Simulation summary

InGeTe3 [P-31m] by HSE06+SOC → intrinsic a-axis thermopower at 600 K 186 μV/K, intrinsic a-axis thermopower at 900 K -9 μV/K, undoped thermopower at 600 K with ∇T along c -494 μV/K, undoped thermopower at 900 K with ∇T along c -299 μV/K
Ti5Ni2Ge [I4/mcm] by r2SCAN meta-GGA → Fermi-level DOS projected onto Ti 3d orbitals (per eV per Ti atom) 1.18, Fermi-level DOS projected onto Ni 3d orbitals (per eV per Ni atom) 0.42, Fermi-level DOS projected onto Ge 4s orbitals (per eV per Ge atom) 0.011, Fermi-level DOS projected onto Ge 4p orbitals (per eV per Ge atom) 0.11
Sc6CoIr3Sn2 [I4mm] by HSE06 hybrid DFT (remark: doubtful) → average volume per atom 18.7 Å³ per atom
Li2Ta3N5 [C2/m] by r2SCAN meta-GGA → volume-normalized absorption cross section of a small nanosphere in water (400–700 nm) 18 μm²/μm³, volume-normalized absorption cross section of a small nanosphere in water (700–1350 nm) 13 μm²/μm³
Y2ZrAl [Imm2] by r2SCAN meta-GGA → density of states at the Fermi level 0.70 per eV per atom
CuPS3 [P4_2/mnm] by HSE06 hybrid DFT → computed band-gap energy 2.19 eV; vs expt.: band gap 2.2 eV (298 K, UV-vis diffuse reflectance)
Y3Ge4(001)/Pt6Si5(001) interface by r²SCAN+rVV10 → work per unit area to separate the interface into two free surfaces 2.69 J/m², shortest film–substrate distance 2.42 Å, contact potential Vc -2.21 eV
ordered MgGeAs1.5P0.5 [C2], mobile electrons by r²SCAN+SOC → largest ratio of power factor to scattering time at 300 K with a thermopower of at least 100 μV/K in magnitude 24 ×10¹⁰ W/(m K² s)